cubic Ga$_8$GeAs$_6$Te [F$\bar{4}$3m]; DFT (r2SCAN); formation enthalpy -0.38 eV per atom
Y3Ag4Ga4 [Immm]; DFT (r2SCAN); formation enthalpy -0.48 eV per atom
LaAuGa2 [Cmcm]; DFT (r2SCAN); formation enthalpy -0.74 eV per atom
tetragonal BiThTe [P4/nmm]; r2SCAN+rVV10; formation enthalpy -1.09 eV per atom
LiSc5S8 [F-43m]; DFT (r2SCAN); formation enthalpy -2.10 eV per atom
Pb2IrRhN2 [Pmmm]; vdW-DF; formation enthalpy 0.24 eV per atom
tetragonal Ti$_3$ZnN [P4/mbm]; DFT (r2SCAN); formation enthalpy -0.98 eV per atom
orthorhombic BaZn$_2$SiGe [Imm2]; vdW-DF-C09 (remark: doubtful: it includes the strain energy of another functional's geometry); formation enthalpy -0.33 eV per atom
monoclinic Mg$_5$CoO$_6$ [C2/m]; r2SCAN+U; formation enthalpy -2.75 eV per atom
TiNbGa [P63/mmc]; DFT (r2SCAN); formation enthalpy -0.47 eV per atom
orthorhombic Ti$_3$Pt$_3$Ge$_2$Si [Imm2]; TM (remark: doubtful: it includes the strain energy of another functional's geometry); formation enthalpy -0.85 eV per atom
hexagonal Sc$_2$NiP$_2$ [P6$_3$/mmc]; DFT (r2SCAN); formation enthalpy -1.43 eV per atom
tetragonal ScNbGa [P4/nmm]; DFT (r2SCAN); formation enthalpy -0.49 eV per atom
tetragonal Nb$_2$CuZn [P4/mmm]; DFT (r2SCAN); formation enthalpy -0.01 eV per atom
BaZnH4 [I41/amd]; DFT (r2SCAN); formation enthalpy -0.41 eV per atom
B11 AgTi [P4/nmm]; LAK (remark: doubtful: it includes the strain energy of another functional's geometry); formation enthalpy 0.04 eV per atom; vs experiment: formation enthalpy = -3.199 kJ/mol (powder, direct synthesis calorimetry)
rhombohedral Ni$_3$Ge$_2$ [R$\bar{3}$m]; DFT (r2SCAN); formation enthalpy -0.26 eV per atom
tetragonal HfTa$_7$ [P4/mmm]; MACE-MPA-0 (machine-learned potential); formation enthalpy 0.05 eV per atom
orthorhombic Ti$_2$N$_2$O [Cmc2$_1$]; DFT (r2SCAN); formation enthalpy -2.04 eV per atom
monoclinic Y$_2$IrGe$_2$ [C2/m]; DFT (r2SCAN); formation enthalpy -1.02 eV per atom
tetragonal SrAcMo$_2$O$_8$ [I$\bar{4}$m2]; r2SCAN+U; formation enthalpy -2.70 eV per atom
SrMgAg2Zn2 [P-3m1]; r2SCAN+rVV10; formation enthalpy -0.21 eV per atom
trigonal TlPtSbO$_6$ [P312]; DFT-PBEsol; formation enthalpy -1.02 eV per atom
orthorhombic BaI2 [Pnma]; DFT-PBEsol; formation enthalpy -1.82 eV per atom; vs experiment: formation enthalpy = -602 kJ/mol (298 K)
Mn13Pd7Ga [I4mm]; DFT (r2SCAN); formation enthalpy -0.36 eV per atom
Sc3In3ZrSe8 [R-3m]; r2SCAN+rVV10; formation enthalpy -1.41 eV per atom
cubic LiHfCu$_4$ [F$\bar{4}$3m]; PET-OMAD-S (machine-learned potential); formation enthalpy -0.12 eV per atom
aubertite (CuAl(SO$_4$)$_2$Cl·14H$_2$O); r2SCAN+U+rVV10; formation enthalpy -1.26 eV per atom
NaPbVF6 [P-31c]; r2SCAN+U; formation enthalpy -2.96 eV per atom
orthorhombic Y$_3$In$_3$Si [Imm2]; DFT (r2SCAN); formation enthalpy -0.59 eV per atom
Sr2ZnGeN [P21/m]; DFT (r2SCAN); formation enthalpy -0.65 eV per atom
cubic KYRuH$_6$ [F$\bar{4}$3m]; DFT (LDA); formation enthalpy -0.56 eV per atom